DFT-r2SCAN predicts that TaCrSi4 (space group C2/m, monoclinic) (remark: metallic, and in good metals electrons carry most of the heat) has a bulk over shear modulus of 1.37, a longitudinal sound speed of 7.31 km/s, a transverse sound speed of 4.44 km/s, a mean sound speed of 4.91 km/s, a Debye temperature of 620 K and a minimum lattice thermal conductivity of 1.6 W/(m K).
DFT-r2SCAN predicts that Y3IrIn3Ge2 (space group P-62m, hexagonal) (remark: metallic, and in good metals electrons carry most of the heat) has a bulk over shear modulus of 1.54, a longitudinal sound speed of 4.65 km/s, a transverse sound speed of 2.74 km/s, a mean sound speed of 3.04 km/s, a Debye temperature of 323 K and a minimum lattice thermal conductivity of 0.72 W/(m K).
DFT-r2SCAN gives B1 CeN a bulk over shear modulus of 1.54, a longitudinal sound speed of 5.41 km/s, a transverse sound speed of 3.19 km/s, a mean sound speed of 3.54 km/s, a Debye temperature of 415 K and a minimum lattice thermal conductivity of 1.0 W/(m K).
DFT-r2SCAN predicts that Hf3Co (space group Cmcm, orthorhombic) (remark: metallic, and in good metals electrons carry most of the heat) has a bulk over shear modulus of 2.94, a longitudinal sound speed of 3.66 km/s, a transverse sound speed of 1.77 km/s, a mean sound speed of 1.99 km/s, a Debye temperature of 221 K and a minimum lattice thermal conductivity of 0.56 W/(m K).
DFT-r2SCAN predicts that La3InSn4 (space group Fmm2, orthorhombic) (remark: metallic, and in good metals electrons carry most of the heat) has a bulk over shear modulus of 1.51, a longitudinal sound speed of 3.88 km/s, a transverse sound speed of 2.30 km/s, a mean sound speed of 2.54 km/s, a Debye temperature of 245 K and a minimum lattice thermal conductivity of 0.49 W/(m K).
DFT-r2SCAN predicts that ZnCrO4 (space group Cmcm, orthorhombic) has a bulk over shear modulus of 1.86, a longitudinal sound speed of 5.71 km/s, a transverse sound speed of 3.19 km/s, a mean sound speed of 3.55 km/s, a Debye temperature of 463 K and a minimum lattice thermal conductivity of 1.3 W/(m K).
DFT-r2SCAN predicts that TaFeRuZn (space group F-43m) (remark: metallic, and in good metals electrons carry most of the heat) has a bulk over shear modulus of 2.41, a longitudinal sound speed of 5.02 km/s, a transverse sound speed of 2.59 km/s, a mean sound speed of 2.90 km/s, a Debye temperature of 358 K and a minimum lattice thermal conductivity of 0.98 W/(m K).
DFT-r2SCAN predicts that ErCu4Au (space group F-43m) (remark: metallic, and in good metals electrons carry most of the heat) has a bulk over shear modulus of 2.93, a longitudinal sound speed of 4.09 km/s, a transverse sound speed of 1.98 km/s, a mean sound speed of 2.22 km/s, a Debye temperature of 272 K and a minimum lattice thermal conductivity of 0.76 W/(m K).
DFT-r2SCAN predicts that Ta4ZnSi (space group P4/mcc, tetragonal) (remark: metallic, and in good metals electrons carry most of the heat) has a bulk over shear modulus of 1.63, a longitudinal sound speed of 5.27 km/s, a transverse sound speed of 3.06 km/s, a mean sound speed of 3.39 km/s, a Debye temperature of 399 K and a minimum lattice thermal conductivity of 0.99 W/(m K).
DFT-r2SCAN predicts that Gd2OSe2 (space group Pnma, orthorhombic) has a bulk over shear modulus of 2.25, a longitudinal sound speed of 3.97 km/s, a transverse sound speed of 2.10 km/s, a mean sound speed of 2.34 km/s, a Debye temperature of 247 K and a minimum lattice thermal conductivity of 0.57 W/(m K).
DFT-r2SCAN predicts that Bi2Cu(SeO3)4 (space group P21/c, monoclinic) has a bulk over shear modulus of 2.02, a longitudinal sound speed of 3.22 km/s, a transverse sound speed of 1.76 km/s, a mean sound speed of 1.96 km/s, a Debye temperature of 235 K and a minimum lattice thermal conductivity of 0.61 W/(m K).
DFT-r2SCAN gives SrLa4Al5 (space group P4/mmm) (remark: metallic, and in good metals electrons carry most of the heat) a bulk over shear modulus of 1.69, a longitudinal sound speed of 4.23 km/s, a transverse sound speed of 2.43 km/s, a mean sound speed of 2.70 km/s, a Debye temperature of 264 K and a minimum lattice thermal conductivity of 0.54 W/(m K).
DFT-r2SCAN gives K2Mn3S4 (space group P2/c, monoclinic) a bulk over shear modulus of 1.98, a longitudinal sound speed of 4.10 km/s, a transverse sound speed of 2.25 km/s, a mean sound speed of 2.51 km/s, a Debye temperature of 261 K and a minimum lattice thermal conductivity of 0.58 W/(m K).
r²SCAN+rVV10 predicts that SrSc2Se4 (space group Cmcm, orthorhombic) has a bulk over shear modulus of 1.85, a longitudinal sound speed of 4.84 km/s, a transverse sound speed of 2.71 km/s, a mean sound speed of 3.02 km/s, a Debye temperature of 309 K and a minimum lattice thermal conductivity of 0.68 W/(m K).
DFT-r2SCAN gives Zn2(HPO3)2·5H2O (space group P-1) a bulk over shear modulus of 2.26, a longitudinal sound speed of 4.22 km/s, a transverse sound speed of 2.23 km/s, a mean sound speed of 2.49 km/s, a Debye temperature of 346 K and a minimum lattice thermal conductivity of 1.0 W/(m K).
DFT-r2SCAN predicts that ScCuSn (space group P63mc, hexagonal) (remark: metallic, and in good metals electrons carry most of the heat) has a bulk over shear modulus of 1.49, a longitudinal sound speed of 5.16 km/s, a transverse sound speed of 3.07 km/s, a mean sound speed of 3.39 km/s, a Debye temperature of 378 K and a minimum lattice thermal conductivity of 0.88 W/(m K).
r²SCAN+rVV10 gives BaLa2S4 (space group I-42d, tetragonal) a bulk over shear modulus of 1.90, a longitudinal sound speed of 4.71 km/s, a transverse sound speed of 2.62 km/s, a mean sound speed of 2.92 km/s, a Debye temperature of 296 K and a minimum lattice thermal conductivity of 0.64 W/(m K).
DFT-r2SCAN predicts that HfCuAl (space group P-62m, hexagonal) (remark: metallic, and in good metals electrons carry most of the heat) has a bulk over shear modulus of 1.61, a longitudinal sound speed of 5.29 km/s, a transverse sound speed of 3.08 km/s, a mean sound speed of 3.42 km/s, a Debye temperature of 403 K and a minimum lattice thermal conductivity of 1.0 W/(m K).
DFT-r2SCAN predicts that HfAgB (space group Cmcm) (remark: metallic, and in good metals electrons carry most of the heat) has a bulk over shear modulus of 1.56, a longitudinal sound speed of 5.16 km/s, a transverse sound speed of 3.03 km/s, a mean sound speed of 3.36 km/s, a Debye temperature of 415 K and a minimum lattice thermal conductivity of 1.1 W/(m K).
In experiments on CsFe2Se3 (Cmcm), the Debye temperature is 164 K (single crystal, calorimetric, T^3 term of the low-temperature specific heat). r²SCAN+rVV10 gives CsFe2Se3 (space group Cmcm, orthorhombic) a bulk over shear modulus of 1.63, a longitudinal sound speed of 2.77 km/s, a transverse sound speed of 1.61 km/s, a mean sound speed of 1.79 km/s, a Debye temperature of 176 K and a minimum lattice thermal conductivity of 0.37 W/(m K).
r²SCAN+U predicts that PbMn(PO4)2 (space group C2/m) has a bulk over shear modulus of 1.58, a longitudinal sound speed of 5.56 km/s, a transverse sound speed of 3.26 km/s, a mean sound speed of 3.61 km/s, a Debye temperature of 464 K and a minimum lattice thermal conductivity of 1.3 W/(m K).
DFT-r2SCAN predicts that Co3Te2Se2 (space group C2/m) (remark: metallic, and in good metals electrons carry most of the heat) has a bulk over shear modulus of 1.68, a longitudinal sound speed of 4.19 km/s, a transverse sound speed of 2.41 km/s, a mean sound speed of 2.68 km/s, a Debye temperature of 301 K and a minimum lattice thermal conductivity of 0.71 W/(m K).
DFT-r2SCAN predicts that BaInAl (space group Pnma, orthorhombic) (remark: metallic, and in good metals electrons carry most of the heat) has a bulk over shear modulus of 1.27, a longitudinal sound speed of 3.79 km/s, a transverse sound speed of 2.35 km/s, a mean sound speed of 2.59 km/s, a Debye temperature of 249 K and a minimum lattice thermal conductivity of 0.49 W/(m K).
DFT-r2SCAN predicts that BaPt5Ga2 (space group Immm, orthorhombic) (remark: metallic, and in good metals electrons carry most of the heat) has a bulk over shear modulus of 2.60, a longitudinal sound speed of 3.85 km/s, a transverse sound speed of 1.94 km/s, a mean sound speed of 2.18 km/s, a Debye temperature of 246 K and a minimum lattice thermal conductivity of 0.62 W/(m K).